HSE06 with spin–orbit coupling gives electron carriers in La$_4$Ge$_3$ (I-43d, no. 220) an absolute Seebeck coefficient S(T = 600 K) at doping level N = 1e+18 cm⁻³ of 17 μV/K, an absolute Seebeck coefficient S(T = 600 K) at doping level N = 1e+19 cm⁻³ of 5 μV/K, an absolute Seebeck coefficient S(T = 600 K) at doping level N = 1e+20 cm⁻³ of -77 μV/K and an absolute Seebeck coefficient S(T = 600 K) at doping level N = 1e+21 cm⁻³ of -99 μV/K.

r2SCAN predicts that Rb$_2$Pt$_3$NpO$_{12}$ (R-3m, no. 166) has a μ_0M_s of 0.13 T and a spin polarization at the Fermi level of -78 %.

r2SCAN predicts that Sr$_3$Zn$_8$In$_3$ (Immm, no. 71) has a ρλ figure of merit along the worst transport axis of 24.7 ×10⁻¹⁶ Ω m².

r2SCAN+U+rVV10 and HSE06 predicts that rhombohedral CrCl3 (R-3) has a highest infrared-active longitudinal optical mode frequency of 394 cm⁻¹.

r2SCAN+rVV10 gives Tl3ScPu2Se6 (C2/m) an average volume per atom of 28.4 Å³/atom.

r2SCAN gives Fe$_2$Ni$_2$Ga (R-3m, no. 166) a N(E$_F$) of 0.83 per eV per atom.

r2SCAN+rVV10 predicts that C8H12CuN4O6V2 (P21/c) has a m$_e$*[001] of 28 m0.

PET-OMat-S (machine-learned potential) predicts that Magnéli phase Ti$_9$O$_{17}$ (-1% (010) biaxial strain) has an average volume per atom of 10.7 Å³/atom. In experiments on unstrained Ti9O17 (P-1), the volume is 10.45 Å³/atom (diffraction).

r2SCAN with spin–orbit coupling gives Ga$_3$AsSe$_3$ (Cm, no. 8) (remark: The undoped crystal's own electrons and holes change the coefficient by 10 μV/K or more up to 10¹⁸ per cm³ at 900 K, and the second set's often at heavier doping and lower temperature too. Those values hang on the gap, and on giving electrons and holes the same relaxation time. r2SCAN usually makes a gap too narrow. HSE06 gives these bands a gap of 1.31 eV) an undoped thermopower at 600 K with ∇T along the direction of best electrical conduction of -220 μV/K, an undoped thermopower at 900 K with ∇T along the direction of best electrical conduction of -144 μV/K, a Seebeck coefficient S of the undoped material at 600 K along the axis of second-highest conductivity of -675 μV/K, a Seebeck coefficient S of the undoped material at 900 K along the axis of second-highest conductivity of -497 μV/K, an intrinsic S at T = 600 K along the principal axis with the smallest σ of -617 μV/K and an intrinsic S at T = 900 K along the principal axis with the smallest σ of -440 μV/K.

r2SCAN+rVV10 gives BaIn$_2$Se$_4$ (Cccm, no. 66) an E_above_hull of 7 meV/atom, a crystal binding energy relative to isolated atoms of 3.86 eV/atom and a crystallographic density D$_x$ of 5.19 g/cc.

r2SCAN predicts that an excess electron self-trapped as a small polaron in double perovskite Ca$_3$WO$_6$ has a polaron stabilization energy of 0.46 eV, a level depth from the CBM (E$_{CBM}$ − E) of 1.42 eV, a lattice distortion energy of 0.96 eV and a barrier height for site-to-site hopping of 0.22 eV.

r2SCAN+rVV10 gives In$_2$Te$_3$ (Imm2, no. 44) a crystallographic density D$_x$ of 5.65 g/cc, a decomposition energy (negative if stable) of 9 meV/atom and a crystal binding energy relative to isolated atoms of 2.97 eV/atom. In the lab, In2Te3 (F-43m) shows a cohesive energy of 2.72 eV per atom (heats of formation). In the lab, In2Te3 (β, sphalerite, F-43m) shows a density of 5.73 g/cm³.

r2SCAN predicts that SrZn$_2$As$_2$ (I4/mmm, no. 139) has a shear elastic modulus of 18.3 GPa, a Young's modulus of elasticity of 49.6 GPa, a transverse contraction ratio of 0.35, a crystallographic density D$_x$ of 5.62 g/cc, a bulk modulus B of 56.5 GPa and a universal anisotropy of 8.2.

r2SCAN gives Mo$_{72}$Ti$_{16}$Y$_{12}$ metallic glass (remark: a learned potential made the glass; some cells are partly ordered; this method failed its lab check) a thermal conductivity at 600 K of 12.2 W/mK.

r2SCAN predicts that the carbon-hydrogen pair (C$_\text{N}$–H$_\text{i}$) in AlN has a (+1/0) CTL above the VBM of 0.08 eV and a (0/-2) CTL above the VBM of 3.89 eV.

PBEsol predicts that Sr$_2$Au$_2$ZnSi$_5$ (Amm2, no. 38) (uniaxial strain ∥ [100]: +0.5%) has a lowest optical-branch frequency at the BZ center (negative for an imaginary mode) of 69.49 cm⁻¹.

r2SCAN predicts that Ca6SbO8 (Fm-3m) has a bulk modulus K of 104 GPa.

r2SCAN gives Mn2GaAl (Pmmm) an absorption cross section per unit volume of a small sphere in water from 400 to 700 nm of 14 μm²/μm³ and an absorption cross section per unit volume of a small sphere in water from 700 to 1350 nm of 5.1 μm²/μm³.

r2SCAN predicts that L12 ScGa$_3$ has a Sc 3d electron count per atom (filled states) of 2.1, a DOS-weighted average of E − E$_F$ over occupied Sc 3d states of -2.31 eV, a Ga 4s electron count per atom (filled states) of 1.1, a DOS-weighted average of E − E$_F$ over occupied Ga 4s states of -6.48 eV, a Ga 4p electron count per atom (filled states) of 2.1 and a DOS-weighted average of E − E$_F$ over occupied Ga 4p states of -3.89 eV.

r2SCAN gives Mn$_3$Pt$_{12}$Ga (Im-3m, no. 229) an average volume per atom of 14.9 Å³/atom.

LDA predicts that rocksalt SrO (Fm-3m, no. 225) ((001)-plane biaxial strain: +1.6%, cell clamped out of plane) (remark: without LO-TO splitting) has a top zone-centre optical mode of 226 cm⁻¹. Experimentally, unstrained SrO (Fm-3m) has a highest zone-centre phonon of 227 cm⁻¹ (infrared dielectric response).

r2SCAN+rVV10 predicts that Ca3As2P (P-62m) has a d$_{NN}$(P–P) of 2.27 Å, a d$_{NN}$(As–As) of 2.54 Å and a NN Ca–P separation of 2.93 Å.

r2SCAN predicts that Ca$_2$AgGa (Fm-3m, no. 225) has a Drude plasma frequency of 5.60 eV, a r.m.s. Fermi speed of 7.10 ×10⁵ m/s and a bulk resistivity × electron mean free path of 11.6 ×10⁻¹⁶ Ω m².

HSE06 predicts that a random substitutional alloy of AgGa(Te$_{1-x}$S$_x$)$_2$ (x = 0.9) (I-42d, no. 122) has a calculated energy gap of 1.93 eV.